Formula & Space group & System & Functional & Remark & Result & measured \\
\hline
Lu$_2$O$_2$Te & Pnma, #62 & spin polarisation off & r²SCAN & - & D$_{calc}$ 9.12 g/cc; E$_{coh}$ 6.49 eV/atom & - \\
PtCu & P$\bar{6}$m2, #187 & - & r²SCAN & - & average v$_F$ 7.885 10⁵ m/s; intraband plasma frequency ω$_p$ (isotropic average) 7.098 eV; intraband plasma frequency ω$_p$ (E ∥ ab) 7.887 eV; Drude plasma energy ħω_p along the c axis 5.172 eV; ρ$_{0λ}$ averaged over transport directions 8.160 10⁻¹⁶ Ω m²; ρλ perpendicular to the c-axis 6.792 10⁻¹⁶ Ω m² & - \\
Mn$_7$ThO$_{12}$ & Im$\bar{3}$, #204 & double counting: following, kelvin: 600 & PBEsol+DMFT at 600 K & - & relative DMFT spectral weight of the magnetic ions at the poorer gap edge (taken as 0 for no gap or a gap set by a wide band) 0.0 %; average long-lived magnetic moment of the Mn atoms from DMFT 4.0 Bohr magnetons & - \\
NiAs-type PtSn & P6$_3$/mmc, #194 & under biaxial strain of -3.6% in the (0001) plane & GGA-PBEsol & - & average volume per atom 19 Å3/atom & unstrained PtSn (P63/mmc): volume = 19.91 Å³/atom (diffraction) \\
NaLaO$_2$ & R$\bar{3}$m, #166 & - & DD-RSH-CAM with spin-orbit coupling & - & theoretical energy band gap 6.9 eV & - \\
CaLuON & P4/mmm, #123 & - & HSE & - & net spin moment 0.0 μB per atom & - \\
Lu$_2$Hf$_2$O$_7$ & P1, #1 & - & HSE & - & formation energy per atom -3.6 eV/atom & - \\
PdSn$_2$S$_2$ & R$\bar{3}$, #148 & - & r²SCAN+rVV10 & - & average volume per atom 24 Å3/atom & - \\
MgZnSe$_2$ & R$\bar{3}$m, #166 & - & GGA-PBEsol & - & wavenumber of the lowest-lying optical phonon at the Brillouin zone centre (negative if imaginary) 56.10 1/cm & - \\
ZrTaC$_2$ & P4/mmm, #123 & - & MACE-MPA-0 (machine-learned potential) & - & formation energy per atom -0.8 eV/atom & - \\
K$_2$ZnCH$_6$ & Pnma, #62 & - & r²SCAN & - & average volume per atom 13 Å3/atom & - \\
TiF$_3$ & Cmmm, #65 & - & r²SCAN+U & - & D$_{calc}$ 2.83 g/cc; formation energy ΔE$_{cp}$ relative to the most competing phases 19 meV per atom & TiF3 (R-3c): density = 2.98 g/cm³ \\
Sc$_3$Ge$_2$N$_3$O$_4$ & I$\bar{4}$m2, #119 & - & HSE & - & theoretical energy band gap 2.5 eV & - \\
Al$_2$SbP & P3m1, #156 & - & PET-OMAD-S (machine-learned potential) & - & bulk modulus B 63 GPa & - \\
half-Heusler TiPdGe & - & pressurized to 5 GPa & GGA-PBEsol & - & theoretical min. direct gap 1.574 eV & - \\
GeSeS & Pm, #6 & gap: HSE06, wavelength: 589, thickness: 500 & r²SCAN+D4 with independent particles and HSE06's gap & - & independent-particle electronic dielectric constant 6.26 & - \\
KSnCl$_3$ & Pnma, #62 & - & r²SCAN+rVV10 & - & formation energy per atom -1.6 eV/atom & - \\
Ge & P$\bar{3}$m1, #164 & - & r²SCAN & - & net spin moment 0.0 μB per atom & - \\
La$_2$MgAs$_2$I$_2$ & R$\bar{3}$m, #166 & - & GGA-PBE & - & theoretical energy band gap 1.2 eV & - \\
Ti$_3$OS & Cmcm, #63 & - & GGA-PBE & - & average volume per atom 13 Å3/atom & - \\
HgGeSe2 & Pmn21 & -2.4% biaxial strain in the (001) plane & PET-MAD-S 1.6+D3(BJ) (machine-learned potential) & doubtful: it relaxed to a cell whose proportions differ from the given one's by over 8% & strain energy E$_s$ 4.911 meV per atom; ⟨σ$_∥$⟩ (tension positive) -1.365 GPa & - \\
Ge4Te3Se & R3m & - & r²SCAN+rVV10 & - & conduction-band effective mass 0.34 m_e & - \\
Hf2CuAl & P4/mmm & on the lattice of Ti2CuAl & GGA-PBE & - & density of states N(E) averaged over approximately E$_F$ ± 0.2 eV 0.459 states/eV per atom; average v$_F$ 4.683 10⁵ m/s & - \\
KTlSe & P4/nmm, #129 & - & HSE & - & formation energy per atom -0.7 eV/atom & - \\
CsSrBr$_3$ & Cmcm, #63 & - & r²SCAN+rVV10 & - & D$_{calc}$ 4.02 g/cc; E$_{coh}$ 3.72 eV/atom & - \\
TcNiIr & Cmcm, #63 & - & r²SCAN & - & D$_{calc}$ 14.81 g/cc; formation energy ΔE$_{cp}$ relative to the most competing phases 110 meV per atom; E$_{coh}$ 6.12 eV/atom; Fermi-level density of states 0.74 per eV per atom & - \\
KMnSb & P4/nmm, #129 & - & r²SCAN & - & formation energy per atom -0.6 eV/atom & - \\
sphalerite ZnSe & - & under biaxial strain of +2% in the (001) plane & Stillinger-Weber (force field) & - & strain energy E$_s$ 5.377 meV per atom; ⟨σ$_∥$⟩ (tension positive) 1.927 GPa & - \\
LiSrP & P6$_3$/mmc, #194 & gap: G0W0, wavelength: 589, thickness: 500 & G₀W₀@r²SCAN & - & theoretical G0W0 band gap to which the spectrum is shifted 2.54 eV & - \\
Lu$_5$YNiCu$_3$ & P4mm, #99 & - & r²SCAN & - & ω$_{max}$(Γ) without LO-TO splitting 143 1/cm; lowest optic-mode frequency ω$_{opt}$,min 33 1/cm; Y vibrational wavenumber (in phase with its own images) 99 1/cm & - \\
α-quartz SiO$_2$ & - & biaxially strained by +2% in the (0001) plane, cell otherwise fixed & GGA-PBEsol & doubtful & directionally averaged hole effective mass (harmonic mean) 3.494 m_e & - \\
LaTaON$_2$ & I2$_1$2$_1$2$_1$, #24 & - & r²SCAN+rVV10 & - & net spin moment 0.0 μB per atom & - \\